Task: estimate the r2SCAN result for KLaTc2O6 (R32).
Answer: cell volume per atom 12.3 A^3/atom

Q: What does LDA+SOC give for L12 ScPd3?
A: The cell volume per atom is 14.9 A^3/atom.
As measured, it has a volume of 15.50 Å³/atom (diffraction).

Task: estimate the PBE result for HfMoCN (P3m1).
Answer: cell volume per atom 11.2 A^3/atom

Q: What does r2SCAN give for Be2TeSe (P-4m2)?
A: The cell volume per atom is 19.9 A^3/atom.

Task: estimate the r2SCAN result for Co2TiIn (Fm-3m).
Answer: cell volume per atom 14.0 A^3/atom

Q: What does PBEsol give for magnesite (magnesium carbonate)?
A: The cell volume per atom is 9.3 A^3/atom.
When it is measured, the volume is 9.31 Å³/atom (297 K, diffraction).

Task: estimate the r2SCAN result for CaPb2TeO6 (R-3).
Answer: cell volume per atom 14.4 A^3/atom

Task: estimate the r2SCAN+U result for AgMn2F5 (Imm2).
Answer: cell volume per atom 13.4 A^3/atom

Task: estimate the PBE result for CsKPd (Pnma).
Answer: cell volume per atom 41.4 A^3/atom

Q: What does r2SCAN+rVV10 give for LiBaP (P63/mmc)?
A: The cell volume per atom is 25.4 A^3/atom.

Q: What does PBEsol give for 1T-moly disulfide?
A: The cell volume per atom is 17.4 A^3/atom.
In the lab, MoS2 (R3m) shows a volume of 17.68 Å³/atom (diffraction).

Task: estimate the vdW-DF-cx result for Li2TeCl6 (P-31m).
Answer: cell volume per atom 23.7 A^3/atom

Q: What does r2SCAN give for Mg2Ir5B2As (P4/mbm)?
A: The cell volume per atom is 13.1 A^3/atom.

Q: What does revPBE give for C15 CaPd2 (Fd-3m)?
A: The cell volume per atom is 19.9 A^3/atom.

Task: estimate the r2SCAN+U result for iron(III) oxychloride (Imm2).
Answer: cell volume per atom 19.4 A^3/atom
Experiment gives FeOCl (Pmmn) a volume of 16.47 Å³/atom (diffraction).

Q: What does r2SCAN+D3 give for Lu2H2OI2 (P3m1)?
A: The cell volume per atom is 18.9 A^3/atom.

Task: estimate the r2SCAN result for OsReO6 (Fm-3m).
Answer: cell volume per atom 13.1 A^3/atom

Task: estimate the PET-OMAD-S (machine-learned potential) result for AlB2-type vanadium diboride (P6/mmm) (-0.75% uniaxial strain along [11-20]).
Answer: cell volume per atom 7.6 A^3/atom
In the lab, unstrained VB2 (P6/mmm) shows a volume of 7.82 Å³/atom (diffraction).

Q: What does rev-vdW-DF2 give for NaAgWSe4 (I222)?
A: The cell volume per atom is 28.4 A^3/atom.

Q: What does PBEsol give for PdCuZn2 (Fm-3m)?
A: The cell volume per atom is 13.1 A^3/atom.

Task: estimate the LDA result for full-Heusler HfNi2Sn (Fm-3m).
Answer: cell volume per atom 14.3 A^3/atom
In the lab, it shows a volume of 15.19 Å³/atom (diffraction).

Q: What does r2SCAN give for Ca2Co4Al9Si5 (P-3m1)?
A: The cell volume per atom is 16.8 A^3/atom.

Q: What does PET-OMAD-S (machine-learned potential) give for CSi5 (I-4m2)?
A: The cell volume per atom is 16.3 A^3/atom.

Task: estimate the PBEsol result for Nb2Hf2C3 (I4/mmm).
Answer: cell volume per atom 13.1 A^3/atom